First-principles data

We ran r²SCAN+rVV10 on RhGaSe3 (space group Pnma) (T/K = 300) and found that its median mean free path of heat carriers is 73 nm, its median heat-carrier speed is 1.9 km s⁻¹ and its median relaxation time of heat-carrying phonons is 35 ps.
In the lab, CaWO4 (I41/a) shows a C11 of 143.9 GPa (300 K, ultrasound velocities), a C12 of 65.9 GPa (4.2 K, ultrasound velocities), a C13 of 39.2 GPa (tetragonal, single crystal, 298 K), a C33 of 130.18 GPa (single crystal), a C44 of 34 GPa (single crystal, 293 K) and a C66 of 44.9 GPa (single crystal, 293 K). We ran LDA on CaWO4 (space group I41/a) (remark: from a calculation that gave no moduli) and found that its C11 is 164 GPa, its C12 is 87.4 GPa, its C13 is 52.4 GPa, its C33 is 148 GPa, its C44 is 31.0 GPa and its C66 is 29.6 GPa.
We ran HSE06 on the germanium–germanium complex (Ge_Si–Ge_Si) in beta-Si3N4 and found that its binding energy Eb (p-type limit, EF = Ev, isolated defects minus complex) is -0.05 eV, its binding energy Eb (EF = Ev + Eg/2, isolated defects minus complex) is -0.05 eV and its binding energy Eb (neutral pair from neutral constituents, isolated defects minus complex) is -0.05 eV.
When BaNbP2O8 (space group P-3m1) is calculated with LAK (remark: doubtful: it includes the strain energy of another functional's geometry), the E_form is -2.81 eV/atom.
When TiP (space group P63/mmc) is calculated with r2SCAN, the interband contribution to ε2 at 3 eV is 14 and the interband contribution to ε2 at 5 eV is 11.
When Ca2HfZrO6 (space group P21/c) is calculated with r2SCAN, the Froehlich coupling parameter of the electron polaron is 2.82, the Eb (electron polaron) is 214 meV, the dimensionless Fröhlich hole–phonon coupling constant is 3.66, the polaronic binding energy of a hole is 284 meV and the average ħω_LO is 73 meV.
We ran r²SCAN+rVV10 on CsAg2RuBr8 (space group P-1) and found that its ⟨V_Bader⟩(Cs) is 39.4 Å3, its ⟨V_Bader⟩(Ag) is 20.8 Å3, its ⟨V_Bader⟩(Ru) is 13.8 Å3 and its ⟨V_Bader⟩(Br) is 32.2 Å3.
When NbBa3P3O (space group Pnma) (T/K = 300) is calculated with r²SCAN+rVV10, the κph is 2.4 W/m-K, the phonon thermal conductivity of the isotopically pure crystal is 2.5 W/m-K, the lattice thermal conductivity at a grain size of 100 nm is 1.5 W/m-K, the thermal diffusivity due to phonons is 2.0 mm²/s, the volumetric specific heat at constant volume is 1.25 MJ/(m³ K) and the anharmonic phonon line width in % of frequency (heat-capacity-weighted average) is 2.1.
We ran r²SCAN+rVV10 on YAg2KBr6 (space group R3) and found that its energy above the convex hull is 41 meV/atom, its cohesive energy is 3.45 eV/atom and its mass density is 4.47 g cm⁻³.
When PbSn3O8 (space group Cmmm) is calculated with r2SCAN, the E_form is -1.63 eV/atom.
We ran r2SCAN on Mn2YB6 (space group Immm) and found that its E_form is -0.57 eV/atom.
When Ba on K's site in K2ZrGe2O7 (space group C2/c) is calculated with r²SCAN with HSE06 band edges, the unpaired-spin count for q = +1 is 0.00, the unpaired-spin count for q = 0 is 1 and the unpaired-spin count for q = -1 is 0.00.
We ran rVV10 on BeS (space group P-3m1) and found that its lowest optical-branch frequency at the BZ center (negative for an imaginary mode) is 158.7 1/cm.
We ran r²SCAN with spin–orbit coupling on p-type conduction in CdGeN2 (space group I-42d) (remark: The undoped crystal's own electrons and holes change the coefficient by 10 μV/K or more up to 10¹⁸ per cm³ at 900 K, and the second set's often at heavier doping and lower temperature too. Those values hang on the gap, and on giving electrons and holes the same relaxation time. r2SCAN usually makes a gap too narrow. HSE06 gives these bands a gap of 2.03 eV) and found that its thermopower at 600 K for a doping level of 1e+18 cm⁻³ is 801 uV/K, its thermopower at 600 K for a doping level of 1e+19 cm⁻³ is 603 uV/K, its thermopower at 600 K for a doping level of 1e+20 cm⁻³ is 406 uV/K and its thermopower at 600 K for a doping level of 1e+21 cm⁻³ is 218 uV/K.
We ran r2SCAN on Ru3CuO12 (space group R3c) and found that its Curie point Tc is 52 K and its MFA critical temperature Tc is 94 K.
We ran r²SCAN with HSE06 band edges on indium on the silicon site (In_Si) in InCuSiS4 (space group I-4) (at the allowed chemical potentials that minimize its formation energy) (remark: further charges may be stable) and found that its defect formation energy E^f for a mid-gap Fermi level is 0.60 eV.
We ran HSE06 on Mg4P6N12Te (space group R3m) and found that its theoretical band gap is 5.46 eV.
When Nb2S9 (space group P-1) is calculated with r²SCAN+rVV10, the average phonon frequency of the Nb atoms is 238 1/cm and the average phonon frequency of the S atoms is 264 1/cm.
We ran r2SCAN on AlZnCu6Sr2 (space group C2/m) and found that its CIE L* is 84, its CIELAB red-green coordinate a* is 2, its b* (CIELAB color) is 5 and its chroma C* is 6.
We ran r²SCAN+SOC on the (001) surface plane of Ga5AuTi6 (space group Immm) (11.8 Å thin film) and found that its work function φ is 4.18 eV.
We ran r²SCAN+rVV10 on GaSF (space group P3m1) and found that its C11 is 106 GPa, its C12 is 36.0 GPa, its C13 is 19.3 GPa, its C33 is 40.0 GPa, its C44 is 12.8 GPa and its C14 is -0.2 GPa.
When FeCoBi2O6 (space group P4mm) is calculated with r²SCAN+U, the absolute value of the spin moment μS at the Co site (SOC included) is 2.74 μB and the absolute value of the spin moment μS at the Fe site (SOC included) is 3.69 μB.
We ran r2SCAN on Sn2Nb2Zr3Si (space group Cmcm) and found that its bulk modulus K is 137 GPa.
We ran r²SCAN shifted to the HSE06 gap on CuDyCaSe3 (space group Cmcm) (remark: 4f levels left out) and found that its theoretical onset energy in excess of the band gap Eg is 0.69 eV, its photon energy at which the direct absorption coefficient reaches 10 μm⁻¹ is 3.49 eV, its linear absorption coefficient (direct transitions, 589 nm) is 0.085 per μm and its ideal solar cell efficiency for a 0.5 μm thick absorber with direct absorption only is 11.0 %.
When BaCd3Se4 (space group P63/mmc) is calculated with PBEsol (remark: without LO-TO splitting), the highest optical phonon frequency at Γ is 186 1/cm.
When a silicon-for-gallium substitution (Si_Ga) in VGaO4 (space group C2/m) is calculated with r²SCAN with HSE06 band edges (remark: further charges may be stable), the zero-phonon line (ZPL) for hole capture at q = 0 is 2.98 eV, the Franck-Condon shift dFC for capture of a hole by a center of charge 0 is 0.78 eV, the average vibrational quantum for hole capture by a center of charge 0 is 86 meV, the lower limit on the Huang–Rhys factor for hole capture by a center of charge 0 is 9.0, the classical hole capture barrier (q = 0) is 1.55 eV and the emission peak energy for radiative hole capture in charge state 0 is 2.20 eV.
When Cd5CaAs4 (space group P-3m1) is calculated with PET-MAD-S 1.6 (machine-learned potential), the lowest optical-branch frequency at the BZ center (negative for an imaginary mode) is 32.80 1/cm.
When PbCa2Sb2 (space group Immm) is calculated with HSE06 (remark: without LO-TO splitting), the highest optical phonon frequency at Γ is 187 1/cm.
When MoAs2O7 (space group P21/c) is calculated with r²SCAN+U+rVV10, the m*_DOS,h is 5.6 mₑ, the Nv at 300 K is 3.3e+20 cm^-3 and the energy separation ΔE to the next valence band is 0.00 eV.
Experiment gives BiY2O2 (I4/mmm) a band gap of 0 eV (a metal, no gap). When BiY2O2 (space group I4/mmm) is calculated with HSE06, the theoretical band gap is 0.00 eV.
We ran r²SCAN with spin–orbit coupling on Sn3Co2Mn (space group Cmmm) and found that its local orbital moment on Co for spin quantisation along the c axis is 0.055 μB.
We ran r2SCAN on NpULi2N4 (space group I-4m2) and found that its mean net atomic charge of Li from Bader analysis is 0.88 e, its mean net atomic charge of U from Bader analysis is 2.48 e, its mean net atomic charge of Np from Bader analysis is 2.19 e and its mean net atomic charge of N from Bader analysis is -1.61 e.